rocksalt potassium chloride in Fm-3m by DFT (LDA) → static dielectric constant 4.7; vs experiment: static permittivity 4.68 (NaCl structure)
ordered CuI₀.₂₅Br₀.₇₅ in P-43m by DFT-PBEsol (remark: doubtful: differences from other cells or methods may come from unequal k-meshes, smearings or other settings) → static dielectric constant 10.1
Al₂Ga₂B₃As₇ in I-4m2 by DFT-PBEsol (remark: doubtful) → static dielectric constant 14.0
cubic gallium phosphide by DFT-PBE → static dielectric constant 12.9; vs experiment: static permittivity 11.1 (zincblende, 298 K)
TiSiC2 in P3m1 by DFT-PBEsol (remark: doubtful) → static dielectric constant 23.3
LaLuS3 in P3m1 by DFT-PBE (remark: doubtful) → static dielectric constant 21.6
cubic rubidium sulfide by DFT-PBEsol → static dielectric constant 6.3
3C-SiC in F-43m, +1% biaxial strain in the (001) plane, other dimensions held by DFT-PBE → static dielectric constant 10.5; vs experiment: unstrained SiC (3C, F-43m): static permittivity 9.7 (298 K)
rh-indium(III) oxide by DFT-PBE (remark: doubtful) → static dielectric constant 13.8
MoWS₃Se in P3m1, +2% biaxial strain in the (0001) plane by r²SCAN+D3(BJ)-ATM → static dielectric constant 11.9
Y2HfTiO7 in Cm by DFT-PBE → static dielectric constant 11.9
barium holmium tantalate (Ba₂HoTaO₆) in I4/m by DFT-r2SCAN → static dielectric constant 36.2; vs experiment: Ba(Ho0.5Ta0.5)O3 (alloy, Fm-3m): static permittivity 39.6 (ceramic, microwave frequency)
ordered Sn₀.₇₅Ge₀.₂₅O₂ in P2 by DFT-PBEsol (remark: doubtful) → static dielectric constant 13.9
Cs8Ta7SbF48 in R-3 by DFT-r2SCAN → static dielectric constant 5.6
Na₂CsPS₄ in Pmn2₁ by r²SCAN+rVV10 → static dielectric constant 8.2
Tl₄KCs₃O₄ in P1 by DFT-r2SCAN → static dielectric constant 10.4
chalcopyrite magnesium silicon nitride, at 7.5 GPa by DFT-PBE → static dielectric constant 8.6; vs experiment: MgSiN2 (Pna21) at ambient pressure: static permittivity 10 (powder)
zirconium germanate (ZrGeO₄) in I-4m2, +1.5% biaxial strain in the (110) plane by DFT (LDA) → static dielectric constant 12.2
(H₃O)Cl·H₂O in Pm by r²SCAN+rVV10 → static dielectric constant 7.6
zincblende Si₀.₅Ge₀.₅ in F-43m, +1.8% shear strain between [110] and [001] by DFT-PBE (remark: doubtful) → static dielectric constant 15.8
TlPtZrLi in F-43m by r²SCAN+rVV10 → static dielectric constant 25.6
ScBiN₂ in R-3m by r²SCAN+rVV10 → static dielectric constant 246.8
pseudo-orthorhombic CAS2 by DFT-r2SCAN → static dielectric constant 6.0; vs experiment: CaAl2Si2O8 (anorthite, P-1): static permittivity 7.4 (ceramic, microwave frequency)
RbAlMo2O8 in P-3m1 by DFT-HSE06 → static dielectric constant 6.6